{"compound": "skippenite (Bi2TeSe2)", "space_group": "R-3m", "method": "r2SCAN+D3", "average volume per atom [Å³ per atom]": 30.9, "measured": "volume 29.43 Å³/atom (diffraction)"}
{"compound": "GaInN2", "space_group": "P3m1", "method": "SCAN", "average volume per atom [Å³ per atom]": 13.4}
{"compound": "gamma-MoC", "space_group": "P-6m2", "system": "at 5 GPa", "method": "CHGNet 0.3.0 (machine-learned potential)", "average volume per atom [Å³ per atom]": 10.3}
{"compound": "CaB12", "space_group": "Fm-3m", "method": "DFT-PBE", "average volume per atom [Å³ per atom]": 8.2}
{"compound": "InGa₂PSb₂", "space_group": "I4̄m2", "method": "DFT (LDA)", "average volume per atom [Å³ per atom]": 26.7}
{"compound": "LiMnRuBr₆", "space_group": "P3̄1c", "method": "r2SCAN+U+rVV10", "average volume per atom [Å³ per atom]": 24.0}
{"compound": "alpha-NiS", "space_group": "P63/mmc", "system": "at 15 GPa", "method": "DFT (LDA)", "average volume per atom [Å³ per atom]": 11.6, "measured": "NiS (P63/mmc) at ambient pressure: volume 13.71 Å³/atom (300 K, diffraction)"}
{"compound": "K₂LaBr₅", "space_group": "Pnma", "method": "r2SCAN+rVV10", "average volume per atom [Å³ per atom]": 31.9}
{"compound": "Pb₃ZrRu₂O₉", "space_group": "Cmmm", "method": "DFT-r2SCAN", "average volume per atom [Å³ per atom]": 13.0}
{"compound": "Pt", "space_group": "Fm-3m", "method": "BLYP", "average volume per atom [Å³ per atom]": 16.7, "measured": "volume 15.08 Å³/atom (diffraction)"}
{"compound": "LaTaF₈", "space_group": "Cccm", "method": "DFT-r2SCAN", "average volume per atom [Å³ per atom]": 18.1}
{"compound": "rock-salt LiCl", "space_group": "Fm-3m", "method": "DFT-PBEsol", "average volume per atom [Å³ per atom]": 16.2, "measured": "volume 17.00 Å³/atom (diffraction)"}
{"compound": "InB₃P₄", "space_group": "P4̄3m", "method": "rSCAN", "average volume per atom [Å³ per atom]": 14.8}
{"compound": "N₂SeS₂O₂", "space_group": "P2₁", "method": "r2SCAN+D4", "average volume per atom [Å³ per atom]": 17.6}
{"compound": "InSn₈", "space_group": "Imma", "method": "r2SCAN+rVV10", "average volume per atom [Å³ per atom]": 37.7}
{"compound": "perovskite CsCaF₃", "method": "DFT-r2SCAN", "average volume per atom [Å³ per atom]": 18.5}
{"compound": "YFe₄Co", "space_group": "P6̄m2", "method": "DFT-r2SCAN", "average volume per atom [Å³ per atom]": 14.7}
{"compound": "Na2SrAs2", "space_group": "I4/mmm", "method": "DFT-r2SCAN", "average volume per atom [Å³ per atom]": 25.4}
{"compound": "Hf₂N₂O", "space_group": "I4/mmm", "method": "PET-OMat-S+D3(BJ) (machine-learned potential)", "average volume per atom [Å³ per atom]": 17.2}
{"compound": "YZr₃S₆", "space_group": "C2/m", "method": "DFT-r2SCAN", "average volume per atom [Å³ per atom]": 21.5}
{"compound": "Cu3Au-type Pt₃Sn", "method": "DFT (LDA)", "average volume per atom [Å³ per atom]": 15.8, "measured": "volume 16.00 Å³/atom (diffraction)"}
{"compound": "AuCu3-type YIn₃", "space_group": "Pm3̄m", "system": "-4.5% biaxial strain in the (001) plane", "method": "DFT-PBEsol", "average volume per atom [Å³ per atom]": 22.5, "measured": "unstrained YIn3 (Pm-3m): volume 24.33 Å³/atom (diffraction)"}
{"compound": "ordered Mg₀.₅Zn₀.₅O", "space_group": "P4̄m2", "system": "-0.8% biaxial strain in the (100) plane", "method": "rigid-ion Morse (force field)", "average volume per atom [Å³ per atom]": 11.8}
{"compound": "rutile CrO2", "space_group": "P42/mnm", "method": "DFT-r2SCAN", "average volume per atom [Å³ per atom]": 9.4, "measured": "volume 9.50 Å³/atom (diffraction)"}
{"compound": "Th2RuI2", "space_group": "P-3m1", "method": "rev-vdW-DF2", "average volume per atom [Å³ per atom]": 32.9}
{"compound": "B₂NP", "space_group": "Cm", "system": "-1.5% uniaxial strain along [010]", "method": "PET-OMat-S+D3(BJ) (machine-learned potential)", "average volume per atom [Å³ per atom]": 9.4}
{"compound": "CaNbN₂", "space_group": "R3̄m", "method": "r2SCAN+rVV10", "average volume per atom [Å³ per atom]": 12.0}
{"compound": "KScSe₂", "space_group": "R3̄m", "method": "DFT-r2SCAN", "average volume per atom [Å³ per atom]": 26.1}
{"compound": "TaGeSi", "space_group": "I4mm", "method": "DFT-r2SCAN", "average volume per atom [Å³ per atom]": 15.3}
{"compound": "MgPdP", "space_group": "P6̄2m", "method": "DFT-r2SCAN", "average volume per atom [Å³ per atom]": 15.6}
{"compound": "CsBiMo₂O₈", "space_group": "P3̄m1", "method": "DFT-r2SCAN", "average volume per atom [Å³ per atom]": 22.0}
{"compound": "ScTaIr₄Si₂", "space_group": "Amm2", "method": "DFT-r2SCAN", "average volume per atom [Å³ per atom]": 14.9}